| formula | space group | method | volume [A^3/atom] | experiment |
|---|---|---|---|---|
| D019 Ti3Al | - | DFT (LDA) | 15.6 | volume = 16.72 Å³/atom (300 K, diffraction) |
| rhombohedral Cs-Ba-Bi compound CsBa2Bi | R-3m | r2SCAN+rVV10 | 73.7 | - |
| cubic Si3P5 | Pm-3m | DFT (PBEsol) | 14.8 | - |
| cubic ordered SrTe0.25S0.75 | Pm-3m | SCAN | 30.3 | - |
| Mg2MnWO6 | R3 | hybrid DFT (HSE06) | 10.9 | - |
| YNi2Si2 | I4/mmm | PET-OMAD-S (machine-learned potential) | 14.6 | volume = 14.97 Å³/atom (diffraction) |
| Ra2SrI6 | Immm | DFT (r2SCAN) | 48.5 | - |
| rhombohedral ordered Cd0.5Hg0.5S | R3m | PET-OMAD-S (machine-learned potential) | 25.0 | - |
| cubic Cs3SeF | Pm-3m | r2SCAN+rVV10 | 36.0 | - |
| ilmenite-type AgBiO3 | - | DFT (PBE) | 15.3 | volume = 14.81 Å³/atom (diffraction) |
| orthorhombic Cs4Ti3F12 (cesium titanium fluoride) | Immm | r2SCAN+U | 17.7 | - |
| fluorite-type SrCl2 | Fm-3m | PBE+D3(BJ) | 28.0 | volume = 28.30 Å³/atom (diffraction) |